First-principles data

Nb3InBi (R-3m, rhombohedral) by r2SCAN+rVV10 → net magnetization 0.00 μB per atom
Y2MnC2 (C2/m) by r2SCAN → net magnetization 0.00 μB per atom
UHSeS (R3m, rhombohedral) by r2SCAN+rVV10 → net magnetization 0.25 μB per atom
Zr3Zn3N (Fd-3m, cubic) by r2SCAN+rVV10 → net magnetization 0.00 μB per atom
YScAl (Cmcm, orthorhombic) by r2SCAN+rVV10 → net magnetization 0.00 μB per atom
Hf2AsTe2 (R-3m) by r2SCAN+rVV10 → net magnetization 0.00 μB per atom
TiVO4 (Pmc21, orthorhombic), biaxial ε∥ = +1.5%, (001) plane by PBEsol+U → net magnetization 0.17 μB per atom
KAgPuS3 (P21/m, monoclinic) by r2SCAN+rVV10 → net magnetization 0.00 μB per atom
EuSe2 (I4/mcm, tetragonal) by HSEsol → net magnetization 2.33 μB per atom [expt.: saturation moment per atom = 2.333 μB (tetragonal, single crystal, in a saturating field, 2 K, isothermal magnetisation)]
Ag3Rh2NpS6 (C2/m, monoclinic) by r2SCAN → net magnetization 0.00 μB per atom
Tl2CrCl5 (P4/mmm, tetragonal) by r2SCAN+U+rVV10 → net magnetization 0.00 μB per atom
Si3C13 (P2, monoclinic) by r2SCAN+rVV10 → net magnetization 0.00 μB per atom
Sr4Mo3O10 (Immm) by r2SCAN+U → net magnetization 0.00 μB per atom
MgCu2-type GdAl2 by rev-vdW-DF2 → net magnetization 2.45 μB per atom [expt.: saturation moment per atom = 2.32 μB (C15)]
ScTiNi2Sn2 (R3m) by r2SCAN+rVV10 → net magnetization 0.00 μB per atom
SrAu4S3 (Pnma) by r2SCAN → net magnetization 0.00 μB per atom
thortveitite-type Sc2Si2O7 by PBE0 → net magnetization 0.00 μB per atom
BaPdP2O7 (C2/c, monoclinic) by r2SCAN+rVV10 → net magnetization 0.00 μB per atom
CuAlSnS4 (P4122, tetragonal) by r2SCAN → net magnetization 0.00 μB per atom
MnAl2 (Pnma, orthorhombic) by r2SCAN → net magnetization 0.00 μB per atom
AlTiTaN4 (Imma, orthorhombic) by r2SCAN → net magnetization 0.00 μB per atom
NiMnFeSe3 (P21/m, monoclinic) by r2SCAN+rVV10 → net magnetization 0.00 μB per atom
NbFe2Au7 (P4/mmm, tetragonal) by r2SCAN (remark: the magnetic order is undecided) → net magnetization 0.66 μB per atom
WC-type VN (P-6m2, hexagonal) by r2SCAN → net magnetization 0.00 μB per atom
VCr2Pd9 (P4/mmm, tetragonal) by r2SCAN → net magnetization 0.11 μB per atom
CsBiF6 (Fm-3m, cubic) by r2SCAN+rVV10 → net magnetization 0.00 μB per atom
Co4MnSe8 (F-43m) by r2SCAN → net magnetization 0.23 μB per atom
LiDy6S8 (C2/m, monoclinic) by r2SCAN (remark: 4f moments left out) → net magnetization 0.00 μB per atom
(10-10) CrRh2 surface (P-62m, hexagonal), t_film = 18.4 Å by r2SCAN (remark: doubtful) → net magnetization 0.64 μB per atom
Ti2Cu3 (I4/mmm, tetragonal) by HSE06 → net magnetization 0.33 μB per atom
CoRh8 (I4/mmm, tetragonal) by r2SCAN → net magnetization 0.00 μB per atom
Ba2MgO3 (C2/c, monoclinic) by HSE06 → net magnetization 0.00 μB per atom